[MS1] P1 Sr1 (P-62m), Si_P (site 1 of 2), 1/18 substitution: calculated maximum gap around the Fermi energy = 0.598 eV, calculated energy of the lowest unoccupied state relative to the highest occupied state = 0.000 eV
[HSE06] In5Al2As7 (I-4m2), Pb substituting for In (site 1 of 3), 1 in 10: calculated maximum gap around the Fermi energy = 0.367 eV, calculated energy of the lowest unoccupied state relative to the highest occupied state = 0.000 eV
[HSE06] Cd2HgAsI3 (Pm): calculated maximum gap around the Fermi energy = 1.576 eV, calculated energy of the lowest unoccupied state relative to the highest occupied state = 1.576 eV
[SCAN+rVV10] RbGaPH (P3m1), Ba substituting for Rb, 1 in 9: calculated maximum gap around the Fermi energy = 1.516 eV, calculated energy of the lowest unoccupied state relative to the highest occupied state = 0.000 eV
[mBEEF] Pb7 Se3 Te4 (Cm), H_i[0], calculated in a cell of 42 atoms: calculated maximum gap around the Fermi energy = 0.841 eV, calculated energy of the lowest unoccupied state relative to the highest occupied state = 0.000 eV
[LAK] sulphur trioxide (P21/c), Sb_S, 1/8 substitution: calculated maximum gap around the Fermi energy = 2.275 eV, calculated energy of the lowest unoccupied state relative to the highest occupied state = 0.927 eV
[DD-RSH-CAM] In5AlP2As4 (P3m1), Sb substituting for P (next to 3 Al and 1 In), 1 in 8: calculated maximum gap around the Fermi energy = 0.827 eV, calculated energy of the lowest unoccupied state relative to the highest occupied state = 0.827 eV
[HSE06] S4 Se3 Zn7 (Cm), v_Se[0] (site 1 of 3), calculated in a cell of 28 atoms: calculated maximum gap around the Fermi energy = 2.466 eV, calculated energy of the lowest unoccupied state relative to the highest occupied state = 2.466 eV
[evGW0@r2SCAN] wolframite-type magnesium molybdate, Pb_Mo, 1/4 substitution: calculated maximum gap around the Fermi energy = 1.976 eV, calculated energy of the lowest unoccupied state relative to the highest occupied state = 1.807 eV; vs experiment: MgMoO4 (C2/m): optical gap = 4.97 eV (the energy at which the edge's Urbach tails converge, from 100 to 500 K, by optical absorption, on a single crystal)
[HSE06] MgSnSb2 (I-42d), Cu substituting for Mg, 1 in 10: calculated maximum gap around the Fermi energy = 0.871 eV, calculated energy of the lowest unoccupied state relative to the highest occupied state = 0.000 eV
[r2SCAN] ordered In0.25Al0.75As0.5Sb0.5 (Cm), Ga_In, 1/4 substitution: calculated maximum gap around the Fermi energy = 0.933 eV, calculated energy of the lowest unoccupied state relative to the highest occupied state = 0.933 eV
[DD-r2SCANH] ZnCo2O4 (Fd-3m), neutral Zn vacancy, 28-atom cell: calculated maximum gap around the Fermi energy = 1.712 eV, calculated energy of the lowest unoccupied state relative to the highest occupied state = 0.000 eV, total spin magnetic moment of the cell = 2 μ_B, maximum local spin moment = 0.227 μ_B; vs experiment: ZnCo2O4 (Fd-3m): optical gap = 2.26 eV (film, optical transmission)
[r2SCAN] stannite Cu2CdGeTe4, Pb_Cu, 1/8 substitution: calculated maximum gap around the Fermi energy = 0.530 eV, calculated energy of the lowest unoccupied state relative to the highest occupied state = 0.000 eV
[HSE06] Al2 Se2 Te1 (I41md), S_Te, 1/8 substitution: calculated maximum gap around the Fermi energy = 3.303 eV, calculated energy of the lowest unoccupied state relative to the highest occupied state = 3.303 eV
[revPBE0] sellaite (magnesium fluoride): calculated maximum gap around the Fermi energy = 10.31 eV, calculated energy of the lowest unoccupied state relative to the highest occupied state = 10.31 eV; vs experiment: band gap = 12.4 eV (reflectance)
[HSE06] ordered Ge0.9375Si0.0625 (P1): calculated maximum gap around the Fermi energy = 0.733 eV, calculated energy of the lowest unoccupied state relative to the highest occupied state = 0.733 eV